formula & symmetry & case & method & remark & result & experimental value \\
\hline
Ag2FeO4 & Fddd & - & r2SCAN+U & - & C$_{11}$ 158 GPa; C$_{12}$ 46.1 GPa; C$_{13}$ 115 GPa; C$_{22}$ 89.5 GPa; C$_{23}$ 45.7 GPa; C$_{33}$ 229 GPa & - \\
CdMg$_{3}$Se$_{4}$ & No. 25 & - & DFT-HSE06 & - & mass density 3.862 g/cm³; nearest-neighbor distance averaged over all atoms 2.584 Å; a 4.244 Å; unit-cell edge length b 8.480 Å; unit-cell parameter c 5.988 Å; avg. NN distance at the Se site (4 neighbors) 2.597 Å & - \\
Y$_{2}$O$_{3}$-HfO$_{2}$-ZrO$_{2}$-SiO$_{2}$ glass (27.6 mol% HfO$_{2}$, 27.6 mol% ZrO$_{2}$ and 6.9 mol% SiO$_{2}$, balance Y$_{2}$O$_{3}$) & - & - & r2SCAN+rVV10 & a learned potential made the glass; this method failed its lab check; its conductivities tend to be low & thermal conductivity at 100 K from Allen-Feldman theory 0.461 W/m-K; thermal conductivity at 150 K from Allen-Feldman theory 0.633 W/m-K; thermal conductivity at 200 K from Allen-Feldman theory 0.750 W/m-K; thermal conductivity at 250 K from Allen-Feldman theory 0.830 W/m-K; thermal conductivity at 400 K from Allen-Feldman theory 0.951 W/m-K; thermal conductivity at 500 K from Allen-Feldman theory 0.986 W/m-K & - \\
La$_{2}$Y$_{4}$Ge$_{3}$O$_{2}$ & No. 139 & - & DFT-r2SCAN & - & EFG V$_{zz}$ (O) 0.72 ×10²¹ V/m²; (V$_{xx}$ − V$_{yy}$)/V$_{zz}$ at the O site 0.00; O quadrupolar coupling magnitude 0.443 MHz; highest O NQR frequency 0.133 MHz & - \\
La$_{2}$SnO$_{5}$ & No. 62 & holes & r2SCAN + spin-orbit coupling & The holes are so heavy that they may hop rather than move in bands, which the calculation assumes & max. power factor/τ (T = 300 K) 8.7 ×10¹⁰ W/(m K² s); max. power factor/τ (T = 600 K) 9.8 ×10¹⁰ W/(m K² s); max. power factor/τ (T = 900 K) 10 ×10¹⁰ W/(m K² s) & - \\
Tl4CdV5O15Cl & P4 & - & DFT-r2SCAN & - & volume 17.6 Å³/atom & volume 17.40 Å³/atom (diffraction) \\
KLaTe$_{2}$(10-14) covered by Nb$_{5}$Se$_{4}$(110) & - & - & r2SCAN+rVV10 & - & shortest interatomic distance across the interface 2.96 Å; interface dipole (ID) 0.19 eV & - \\
La$_{3}$TiIn$_{12}$ & No. 123 & - & DFT-r2SCAN & - & La 5d partial density of states at the Fermi level per eV per La atom 0.53; La 4f partial density of states at the Fermi level per eV per La atom 0.13; Ti 3d partial density of states at the Fermi level per eV per Ti atom 1.61; In 5s partial density of states at the Fermi level per eV per In atom 0.090; In 5p partial density of states at the Fermi level per eV per In atom 0.26 & - \\
Ba3Al2P4 & Pnma & - & r2SCAN+rVV10 & - & F$_{vib}$ including zero-point energy at 50 K 36 meV/atom; F$_{vib}$ including zero-point energy at 100 K 32 meV/atom; F$_{vib}$ including zero-point energy at 200 K 13 meV/atom; F$_{vib}$ including zero-point energy at 298 K -16 meV/atom; F$_{vib}$ including zero-point energy at 600 K -147 meV/atom; F$_{vib}$ including zero-point energy at 1000 K -379 meV/atom & - \\
RuRhZnSn & No. 216 & - & DFT-HSE06 & - & volume 14.8 Å³/atom & - \\
NiSb$_{2}$(010) covered by Y$_{2}$C(0001) & - & - & r2SCAN+rVV10 & - & work of separation 2.44 J m-2; shortest interatomic distance across the interface 2.96 Å; work function of Y$_{2}$C minus that of NiSb$_{2}$ -0.585 eV & - \\
Hf$_{2}$CoIn & No. 12 & - & DFT-r2SCAN & - & In quadrupolar coupling magnitude 363 MHz; highest In NQR frequency 60.5 MHz & - \\
(110) Zn$_{3}$MnSe$_{4}$ surface & No. 215 & - & DFT-r2SCAN & - & surface energy γ 0.44 J m-2 & - \\
NbMnAl & No. 74 & - & r2SCAN + spin-orbit coupling & - & magneto-crystalline anisotropy energy density K$_{MCA}$ 0.64 MJ/m³; magnetic anisotropy ΔE 0.18 meV per magnetic atom & - \\
CsLaCdS$_{3}$ & No. 63 & - & r2SCAN+rVV10 shifted to the HSE06 gap & - & long-wavelength refractive index 2.16; electronic part of the relative permittivity (ε$_{el}$) 4.66; index of refraction n for 589 nm light 2.25; static electronic birefringence 0.101; optical birefringence at 589 nm 0.119; Abbe value 16 & - \\
gadolinium bromotungstate (GdWO$_{4}$Br) & No. 2 & - & DFT-r2SCAN & - & E$_{f}$ -2.71 eV atom⁻¹ & - \\
Ti$_{2}$GaC & No. 166 & - & DFT-PBEsol & - & K$_{0}$ 148 GPa & - \\
Ga$_{2}$Al$_{2}$N$_{3}$P & No. 35 & - & PET-OMat-S (machine-learned potential) & - & volume 13.3 Å³/atom & - \\
HfB$_{2}$ deposited on ZnSe(001) & - & - & r2SCAN with HSE06 band edges & this method failed a lab check: a barrier's change between two contacts on one III–V crystal; this method failed a lab check: a barrier's change between two nitrides or other such compounds on Si or Ge & n-type Schottky barrier 1.01 eV; p-type Schottky barrier 1.28 eV & - \\
TiIrCu$_{2}$ & No. 129 & - & MACE-MPA-0 (machine-learned potential) & without LO-TO splitting & highest phonon wavenumber at q = 0 (without LO–TO splitting) 266 cm^-1 & - \\
Sc$_{2}$SbTe & No. 166 & - & DFT-HSE06 & - & K$_{0}$ 69 GPa & - \\
Mo2RuNi & Pmmm & - & MACE-MPA-0 (machine-learned potential) & - & volume 14.0 Å³/atom & - \\
Ag$_{2}$In$_{2}$SeS$_{3}$ & No. 5 & Ag$_\text{In}$ defect & r2SCAN+rVV10 with HSE06 band edges & further charges may be stable & (-1/-2) thermodynamic transition level above the valence band edge 1.13 eV; (-1/-2) thermodynamic transition level below the conduction band edge 0.22 eV & - \\
CuHg$_{2}$AlTe$_{4}$ & No. 31 & Fe$_\text{Cu}$ defect & r2SCAN+rVV10 with HSE06 band edges & - & (+1/0) thermodynamic transition level above the valence band edge 0.67 eV; (+1/0) thermodynamic transition level below the conduction band edge 0.34 eV & - \\